Within a learned potential, harmonic, at constant volume, on a structure that the potential relaxed and DFT didn't, Sn2SbSe2I3 [Cmc21, No. 36] is found to have a harmonic phonon heat capacity at 298 K calculated with a machine-learned potential of 195.2 J/(mol K).

KNaPtAs2 [P21/c, No. 14] was studied in PET-MAD, harmonic, on a structure that the potential relaxed and DFT didn't, where its first phononic band gap edge ratio from a machine-learned interatomic potential (upper/lower, 1 when there is no gap) equals 1, its ZPE (MLIP) equals 26.5 meV/atom and its vibrational entropy at 298 K from a machine-learning potential equals 186.5 J/(mol K).

Within PBEsol, harmonic, MgZrI4 [P3m1] is found to have a ratio of upper to lower edge frequency of the lowest phonon band gap (PBEsol, 1 if no gap) of 1.33, a ZPE (PBEsol) of 23.3 meV/atom, a S_vib (298 K, PBEsol) of 252.6 J/(mol K) and a constant-volume heat capacity at 298 K (PBEsol, harmonic approximation) of 144.0 J/(mol K).

Within a learned potential, harmonic, at constant volume, on a structure that the potential relaxed and DFT didn't, FeSbS [P21/c, No. 14] (element: Sb) is found to have a harmonic phonon heat capacity at 298 K calculated with a machine-learned potential of 65.4 J/(mol K).

Within PET-OMAD-S (machine-learned potential), Hf2Cd [I4/mmm, No. 139] is found to have an entropy (298.15 K) of 131.55 J/(mol K).

zincblende indium phosphide (InP) [F-43m, No. 216] was studied in DFT-LDA, where its average linear thermal expansion coefficient at 300 K equals 4.081 ppm/°C, its Grüneisen parameter at 300 K equals 0.577, its CP(T = 300 K) equals 45.12 J/(mol K) and its entropy (298.15 K) equals 63.72 J/(mol K). Experiment gives it a linear thermal expansion coefficient of 4.6 10⁻⁶/K (300 K), a Grüneisen parameter of 0.6 (high-temperature value, thermal expansion), a heat capacity of 45.5 J/(mol K) (300 K) and a standard entropy of 59.8 J/(mol K) (298.15 K, evaluated compilation).

B2 RhAl [Pm-3m] was studied in DFT (PBE), where its average linear thermal expansion coefficient at 300 K equals 9.477 ppm/°C, its Grüneisen parameter at 300 K equals 2.005, its CP(T = 300 K) equals 46.00 J/(mol K) and its entropy (298.15 K) equals 52.30 J/(mol K).

ErPO4 [Cmcm] was studied in PBEsol, quasi-harmonic to first order, at constant pressure, where its Cp at 300 K (PBEsol) equals 102.0 J/(mol K).